We ran r2SCAN meta-GGA on Tl₃AsS₄ (space group No. 62) and found that its calculated band gap is 1.91 eV. As measured, it has a band gap of 1.8 eV.
We ran HSE06 hybrid DFT on CaMnO₂ (space group No. 11) and found that its calculated minimum direct band gap is 4.06 eV.
We ran r²SCAN+rVV10 on AgMnInTe₃ (space group No. 8) and found that its conduction-band density-of-states effective mass is 0.24 mₑ, its electron effective density of states (Nc) at 300 K is 3e+18 per cm³, its ΔE to next CB (same spin) is 0.40 eV, its effective mass of a hole (m*h) is 0.69 mₑ, its m*_DOS,h is 2.1 mₑ and its effective density of states in the valence band at 300 K is 7.6e+19 per cm³.
When MgHg2Zn3Se6 (space group P3m1) is calculated with DFT (PBEsol), the formation energy per atom is -0.57 eV/atom.
When Co₃In₂B₂ (space group No. 65) is calculated with HISS, the near-Fermi-level density of states (DOS, window half-width ≈ 0.2 eV) is 0.138 states/eV per atom, the electron spin polarization in an energy window around EF is 53.52 % and the highest spin magnetic moment among all atomic sites is 1.855 Bohr magnetons.
We ran r2SCAN meta-GGA on Ge2ON2 (space group Cmc21) and found that its formation energy per atom is -0.63 eV/atom.
When Mo3N2Cl11 (space group Pca21) is calculated with r²SCAN+U+rVV10 shifted to the HSE06 gap, the long-wavelength refractive index is 2.23, the ε_inf is 4.97, the n(589 nm) is 2.60, the optical birefringence (λ → ∞) is 0.040, the Δn at 589 nm is 0.066 and the direct absorption edge (α = 1 μm⁻¹) is 2.07 eV.
We ran r2SCAN meta-GGA on Hf₂Pt (space group No. 139) and found that its bulk resistivity times mean free path along the axis where the product is largest is 12.3 ×10⁻¹⁶ Ω m².
When tavorite-type LiCo(SO₄)F is calculated with r²SCAN+U, the elastic stiffness C11 is 137 GPa, the elastic stiffness C12 is 53.5 GPa, the elastic stiffness C13 is 40.3 GPa, the elastic stiffness C22 is 121 GPa, the elastic stiffness C23 is 46.3 GPa and the elastic stiffness C33 is 88.2 GPa.
We ran r2SCAN meta-GGA on Zr₂TaC₂ (space group No. 15) and found that its near-Fermi-level density of states (DOS, window half-width ≈ 0.2 eV) is 0.351 states/eV per atom.
We ran DFT-LDA on Ge2BiSbTe5 (space group Cm) and found that its average volume per atom is 29.7 Å^3/atom.
We ran r2SCAN meta-GGA on In₂MoO₃ (space group No. 6) (remark: the magnetic order is undecided) and found that its net spin moment is 0.00 Bohr magnetons per atom.
We ran PET-OMat-S (machine-learned potential) on scheelite-type YVO₄ (space group No. 88) and found that its average volume per atom is 12.2 Å^3/atom. When YVO4 (I41/amd) is measured, the volume is 13.28 Å³/atom (diffraction).
When Mn₂Co₄Pd (space group No. 160) is calculated with MACE-MPA-0 (machine-learned potential), the formation energy per atom is 0.11 eV/atom.
When n-type conduction in CaLa₂O₄ (space group No. 62) is calculated with HSE06 + SOC, the maximum PF/τ at 600 K is 12 ×10¹⁰ W/(m K² s) and the maximum PF/τ at 900 K is 17 ×10¹⁰ W/(m K² s).
When Cr2GeVS6 (space group R3) is calculated with r2SCAN meta-GGA, the average volume per atom is 17.5 Å^3/atom.